Calculated properties

formula & symmetry & method & remark & formation energy per atom [eV/atom] & experimental value \\
\hline
Fe$_2$P & P$\bar{6}$2m, #189 & DFT-PBE & - & -0.47 & formation enthalpy = -39 kcal/mol (298 K) \\
Na$_2$B$_4$O$_7$ & P312, #149 & DFT-PBE & - & -2.32 & Na2B4O7 (P-1): formation enthalpy = -777.7 kcal/mol (298 K, crystalline) \\
InRhK$_2$H$_6$ & Fm$\bar{3}$m, #225 & DFT-HSE06 & - & -0.25 & - \\
BaSi$_2$ & P6/mmm, #191 & r²SCAN+rVV10 & - & -0.42 & BaSi2 (Pnma): formation enthalpy = -140 kJ/mol (powder, Knudsen effusion vapour pressures) \\
Sn$_3$Zr$_5$N & P6$_3$/mcm, #193 & DFT-PBE & - & -0.86 & - \\
PdLa$_2$Sb$_2$ & P$\bar{4}$m2, #115 & r²SCAN+rVV10 & - & -1.33 & - \\
K2TaO3F & I4mm & DFT-r2SCAN & - & -2.92 & - \\
ReZr$_2$Y & Fm$\bar{3}$m, #225 & DFT-r2SCAN & - & 0.12 & - \\
Cr(SeO3)2 & P-3 & DFT-r2SCAN & - & -1.14 & - \\
VNbF$_6$ & I4/mmm, #139 & r²SCAN+U+rVV10 & - & -3.14 & - \\
beta2-UNa$_2$F$_6$ & - & r²SCAN+U & - & -3.60 & - \\
ordered ScSe$_{0.25}$S$_{0.75}$ & Pm$\bar{3}$m, #221 & PET-OMAD-S (machine-learned potential) & - & -1.93 & - \\
BaTiSe3 & P63/mmc & DFT-r2SCAN & - & -1.75 & - \\
CaPaNi2P2 & P-3m1 & DFT-r2SCAN & - & -1.16 & - \\
Ag$_3$K$_2$BH$_4$ & P3, #143 & r²SCAN+rVV10 & - & -0.21 & - \\
Ti$_2$Ba$_4$O$_7$ & C2/m, #12 & DFT-r2SCAN & - & -3.05 & - \\
NbAlLa$_2$O$_6$ & P$\bar{1}$, #2 & DFT-r2SCAN & - & -3.29 & - \\
GdBa$_2$KO$_4$ & I$\bar{4}$2m, #121 & DFT-r2SCAN & - & -2.54 & - \\
ZnBeS$_2$ & P$\bar{4}$m2, #115 & SCAN & doubtful: it includes the strain energy of another functional's geometry & -1.10 & - \\
Ti$_2$CuRu & P4/mmm, #123 & MACE-MPA-0 (machine-learned potential) & - & -0.39 & - \\
NbAg$_2$RbS$_4$ & C2, #5 & r²SCAN+rVV10 & - & -0.81 & - \\
V$_3$O$_5$ & Cmcm, #63 & DFT-r2SCAN & - & -2.67 & V3O5 (P2/c): formation enthalpy = -1933 kJ/mol, or -2.5043 eV/atom (298 K) \\
Fe2AlB2 & P4/mbm & DFT-PBE & - & -0.37 & - \\
A15 Mo3Ge & Pm-3n & DFT (LDA) & - & -0.22 & formation enthalpy = -21 kJ/mol, or -0.0544 eV/atom \\
In$_2$Zn & Fm$\bar{3}$m, #225 & PBE+SOC & - & 0.04 & - \\
InAuCa & F$\bar{4}$3m, #216 & DFT-PBE & - & -0.57 & - \\
In$_4$S$_3$ & Pnnm, #58 & DFT-r2SCAN & - & -0.59 & - \\
CaBe2Ge2-type Pt$_2$SrAs$_2$ & - & r²SCAN+rVV10 & - & -0.83 & - \\
HfSc$_2$As$_2$Te & P6$_3$/mmc, #194 & DFT-r2SCAN & - & -1.42 & - \\
high-temperature clinoenstatite (MgSiO$_3$) & - & r²SCAN+rVV10 & doubtful: it includes the strain energy of another functional's geometry & -3.15 & MgSiO3 (Pbca): formation enthalpy = -1546 kJ/mol, or -3.2037 eV/atom (298 K) \\
CdHgAsBr & I2$_1$2$_1$2$_1$, #24 & DFT-r2SCAN & - & -0.40 & - \\
AlRu$_2$Tm & Fm$\bar{3}$m, #225 & DFT-PBEsol & - & -0.42 & - \\